DFT results

DFT-r2SCAN predicts that V4Mo3Pt (P4/mmm, #123) has a heat of formation of -0.27 eV per atom.

DFT-HSE06 gives BaMg2O3 (Immm, #71) a computed energy band gap of 4.75 eV.

r2SCAN with HSE06 band edges predicts that barium replacing rubidium in Rb2Li2SiO4 (P-1, #2) (2i site at (0.29, 0.73, 0.02), under the growth conditions most favorable for the defect) (remark: further charges may be stable) has a ΔE_f(q = +1) with the Fermi energy at the VBM of -3.34 eV.

DFT-HSE06 gives Y6P3TeSe2 (C2/m, #12) a minimum optical phonon frequency ω_min at the Γ point (imaginary modes negative) of 94.56 cm-1.

r2SCAN and r2SCAN+rVV10 gives TeSe2 (P1, #1) a high-frequency dielectric constant of 16.1, a vibrational part of the static dielectric constant of 4.53, a refractive index n of 4.01, a birefringence magnitude of 0.815, a sub-bandgap reflectance of 0.361 and an electronic polarizability of 17.4 Å³ per formula unit.

DFT-r2SCAN predicts that K2CdPdO4 (P2/m, #10) has a hole mass along the b-axis of 0.72 m_0, a hole effective mass at 9° from the a axis of 1.5 m_0 and an effective mass of holes at 9° to the ab-plane normal of 4.7 m_0.

DFT (LDA) predicts that phosphorus replacing oxygen (2-fold site) in LiNbO3 (Pm, #6) (substituted fraction x = 1/18) has a total spin magnetic moment of the cell of 1 μ_B and a largest on-site spin moment of 0.257 μ_B.

DFT-r2SCAN predicts that the amorphous ZrO2/crystalline Hf3W interface, with 2 O/nm² at the interface (remark: a learned potential made the glass) has a separated-electrode WF of 3.463 eV and an unrelaxed work of separation of 3.868 J/m2.

DFT-PBEsol predicts that CsNdO2 (R-3m) (at 2 GPa) has a volume of 18.7 Å³/atom. In the lab, CsNdO2 (P63/mmc) at ambient pressure shows a volume of 20.03 Å³/atom (diffraction).

DFT-r2SCAN predicts that Sc4CuZnGa2 (R-3m, #166) has a shear modulus of 52.7 GPa, a modulus of elasticity of 132 GPa, a Poisson ratio of 0.25, a crystal density of 5.12 g/cm3, a modulus of hydrostatic compression of 88.3 GPa and a universal anisotropic index of 0.99.

PET-OMat-S (machine-learned potential) gives MgMnSe2 (P4/mmm, #123) (1/1 superlattice) (remark: not the ground state) a compression modulus of 59 GPa.

revPBE+D3 predicts that Sr2YNbO6 (P21/c) has a cell parameter a of 5.804 Å, a unit cell dimension b of 5.889 Å, a unit-cell edge length c of 10.067 Å and a ∠(a, c) of 125.00 deg.

HSE06 + spin-orbit coupling predicts that electrons in Sr2MgTeO6 (C2/m) has a max. power factor/τ (T = 300 K) of 2.7 ×10¹⁰ W/(m K² s), a max. power factor/τ (T = 600 K) of 7.4 ×10¹⁰ W/(m K² s) and a max. power factor/τ (T = 900 K) of 13 ×10¹⁰ W/(m K² s).

r2SCAN+rVV10 predicts that Rb6OTe2 (P-3m1) (at 300 K) has a median mean free path of heat carriers of 7.7 nm, a thermal-conductivity-weighted median phonon group velocity of 1.5 km s⁻¹ and a median τ of heat-carrying phonons of 5.0 ps.

DFT-HSE06 gives La vacancy in hexagonal La2O3 (P-3m1) (remark: shallow levels aren't counted) a lowest stable charge state q_min of -3 e.

DFT-PBEsol predicts that MoAl2 (Cmmm) (remark: without LO-TO splitting) has a highest Γ-point phonon frequency of 412 cm-1.